Computed values

r²SCAN+U run on B-V2O5 finished: density ρ = 4.23 g cm⁻³, energy above the lowest-energy combination of other phases = 49 meV per atom; vs expt.: V2O5 (Pmmn): density = 3.357 g/cm³
DFT (r2SCAN) run on PdAgAu2 in P4/mmm, no. 123 finished: Pd 4d contribution to N(EF) in states per eV per Pd atom = 0.22, Ag 4d contribution to N(EF) in states per eV per Ag atom = 0.057, Au 5d contribution to N(EF) in states per eV per Au atom = 0.10
r²SCAN+rVV10 run on Ba2Cu2UTe5 in C2/m, no. 12 finished: E_hull = 0.0 meV per atom, cohesive energy Ec = 4.32 eV/atom, density ρ = 6.82 g cm⁻³, DFT+SOC formation energy = -1.194 eV/atom
hybrid DFT (HSE06) run on La3AlO in Pm-3m, no. 221, +2.25% [110]/[001] shear strain finished: density of states N(E) averaged over approximately EF ± 0.2 eV = 0.454 states/eV per atom, strain energy Es = 1.336 meV per atom, shear stress τ = 0.819 GPa
vdW-DF-cx run on RbFeF6 in R-3, no. 148, in the KFeF6 lattice finished: calculated energy band gap = 1.51 eV
r²SCAN+rVV10 run on KInTe2 in I4/mcm, no. 140 finished: atomic volume = 33.9 Å^3/atom; vs expt.: volume = 33.53 Å³/atom (diffraction)
hybrid DFT (HSE06) run on cubic Mg2Sn, Mg interstitial (remark: further charges may be stable) finished: E(2+/1+) - E_VBM = 0.17 eV, E_CBM - E(2+/1+) = 0.03 eV, E(1+/0) - E_VBM = 0.20 eV, E_CBM - E(1+/0) = 0.00 eV
DFT (r2SCAN) run on TbNi10Si2 in P4/nmm, no. 129 finished: average Bader charge of Tb = 1.62 e, average Bader charge of Ni = -0.24 e, average Bader charge of Si = 0.37 e
DFT (r2SCAN) run on SrHf4S8 in R-3m finished: unscreened intraband plasma energy = 2.97 eV, smallest eigenvalue of the unscreened plasma frequency tensor = 0.93 eV, position of the lowest plasmon resonance = 1.50 eV, width of the transparent window on the high-energy side of the plasmon = 1.13 eV, solar absorptance of an opaque sample = 66 %, light transmittance τv of a 10 nm layer = 90 %
DFT (r2SCAN) run on La6PdIn3 in P21/m finished: nearest-neighbour La–Pd distance = 3.01 Å, nearest-neighbour spacing d(La–La) = 3.19 Å, nearest-neighbour La–In distance = 3.28 Å
DFT (r2SCAN) run on Sr6Mg2N(111) surface in Fm-3m, no. 225, Mg-terminated, with 3 Sr beneath finished: surface energy per unit area = 0.46 J m-2
DFT-PBEsol run on CsBiSTe in R3m, no. 160 finished: bulk modulus B0 = 33 GPa
DFT (r2SCAN) run on Mg3GaSn2 in Cmmm, no. 65 finished: average volume of magnesium atoms by Bader partitioning = 7.5 Å3, average volume of gallium atoms by Bader partitioning = 29.5 Å3, average volume of tin atoms by Bader partitioning = 39.5 Å3
DFT (r2SCAN) run on BaPtGe3 in I4mm, no. 107 finished: interband imaginary permittivity ε″ at 3 eV = 16, interband imaginary permittivity ε″ at 5 eV = 7.9
DFT (r2SCAN) run on CaMgF4 in Cmc2_1, no. 36 finished: bulk modulus B0 = 77 GPa
DFT (r2SCAN) run on Fe5Pt6Cu in Cmmm, no. 65 finished: Fe 3d contribution to N(EF) in states per eV per Fe atom = 0.58, Pt 5d contribution to N(EF) in states per eV per Pt atom = 0.20, Cu 3d contribution to N(EF) in states per eV per Cu atom = 0.16
DFT (r2SCAN) run on BaSr2Au6(10-10) surface in P6/mmm, no. 191, film 14.2 angstroms in thickness finished: average distance from each atom to its closest neighbor = 2.956 Å, vertical distance between the film's topmost and bottommost nuclei = 12.07 Å, minimum nearest-neighbour distance = 2.734 Å
r²SCAN+rVV10 run on glassy Sn26Si3.9W2.6O67.5 (remark: a learned potential made the glass; this method failed its lab check; its conductivities tend to be low) finished: thermal conductivity at 300 K from Allen-Feldman theory = 0.722 W/m·K, thermal diffusivity a (T = 300 K) = 0.305 mm²/s
r²SCAN shifted to the HSE06 gap run on NaCaGdF6 in P3, no. 143 finished: static index of refraction (electronic only) = 1.48, ε∞ = 2.19, real part of the complex refractive index at 589 nm = 1.48, long-wavelength Δn = 0.008, refractive-index anisotropy at 589 nm = 0.008, V-number = 130
DFT (r2SCAN) run on Mg2CoSn2 in C2/c, no. 15 finished: electronic density of states at the Fermi level N(EF) = 0.51 per eV per atom
hybrid DFT (HSE06) run on GaAl4P5 in I-4, no. 82, -0.8% isotropic strain within the (001) plane finished: calculated minimum direct band gap = 2.710 eV
r²SCAN+SOC run on PdPt3Cu2 in P-3m1, no. 164 finished: magneto-crystalline anisotropy energy density K_MCA = -0.61 MJ/m³, E_MAE = -0.32 meV per magnetic atom, spin-only saturation magnetization μ₀M_s = 0.08 T
r²SCAN+U+rVV10 run on VCl3·6H2O in P2_1/c, no. 14 finished: stiffness matrix element C44 = 7.0 GPa, stiffness matrix element C55 = 7.5 GPa, stiffness matrix element C66 = 14.2 GPa, stiffness matrix element C15 = 1.5 GPa, stiffness matrix element C25 = 0.1 GPa, stiffness matrix element C35 = -2.3 GPa
DFT (r2SCAN) run on Eu3NpO7 in P-1, no. 2 finished: Eu 5d contribution to N(EF) in states per eV per Eu atom = 0.042, Eu 4f contribution to N(EF) in states per eV per Eu atom = 2.94, Np 6d contribution to N(EF) in states per eV per Np atom = 0.008, Np 5f contribution to N(EF) in states per eV per Np atom = 0.33, O 2p contribution to N(EF) in states per eV per O atom = 0.073
r²SCAN+rVV10 run on C5H2Cl2N4 in P212121 finished: electron DOS effective mass = 6.0 m_e, 300 K effective density of conduction-band states NC = 3.7e+20 cm^-3, gap to the next-higher conduction band = 0.00 eV, hole effective mass = 6.2 m_e, hole density-of-states effective mass = 9.6 m_e, hole effective density of states (Nv) at 300 K = 7.4e+20 cm^-3
DFT (r2SCAN) run on MgCoSnF6 in P312, no. 149, 119Sn Mössbauer spectrum finished: tin isomer shift referenced to SnO2 or CaSnO3 = 4.62 mm/s, tin quadrupole splitting Δ = 0.17 mm/s, electric field gradient Vzz at Sn = -2.10 ×10²¹ V/m², ηQ(Sn) = 0.00
DFT (r2SCAN) run on SrCuPuSe4 in P21/m finished: E_hull = 20 meV per atom, cohesive energy Ec = 4.15 eV/atom, density ρ = 6.88 g cm⁻³, DFT+SOC formation energy = -1.429 eV/atom
r²SCAN+D3(BJ) run on CdI2-type SnSe2, external pressure of 2 GPa finished: length of lattice vector a = 3.795 Å, c = 5.961 Å, density ρ = 6.180 g cm⁻³, average distance from each atom to its closest neighbor = 2.697 Å, shortest Se–X distance (X in the first shell) = 2.697 Å, longest Se–neighbour distance in the first coordination sphere = 2.697 Å; vs expt.: SnSe2 (P-3m1) at ambient pressure: a = 3.81, c = 6.14 Å (single crystal); SnSe2 (trigonal, P-3m1) at ambient pressure: density = 6.01 g/cm³
r²SCAN+U run on ZnV3O8 in Iba2, no. 45 finished: thermal-conductivity-weighted median phonon mean free path Λ50 at 300 K (Boltzmann transport, r2SCAN with Hubbard U) = 16.7 nm, four-phonon contribution to the total scattering rate of heat-carrying phonons at 300 K (BTE, r2SCAN+U) = 17.4 %
DFT (r2SCAN) run on HfSiO4 in I41/amd, +3% biaxial strain in the (001) plane, other dimensions held finished: lowest zone-centre optic mode frequency (negative when imaginary) = 143.6 cm⁻¹, mean electronic dielectric constant ε∞ = 3.701, polarization-averaged long-wavelength refractive index = 1.924, birefringence (ne − no) = 0.074; vs expt.: unstrained HfSiO4 (phase not stated): electronic permittivity = 3.8
r²SCAN+rVV10 run on CsAu3Se2 in P-3m1, at 300 K finished: median mean free path (MFP) of heat-conducting phonons = 7.3 nm, median vg (heat carriers) = 1.1 km/s, κ-weighted median phonon relaxation time = 6.1 ps
DFT (r2SCAN) run on LiYbAs(100) surface in Pnma, no. 62, Yb-terminated, with Yb beneath finished: workfunction = 3.29 eV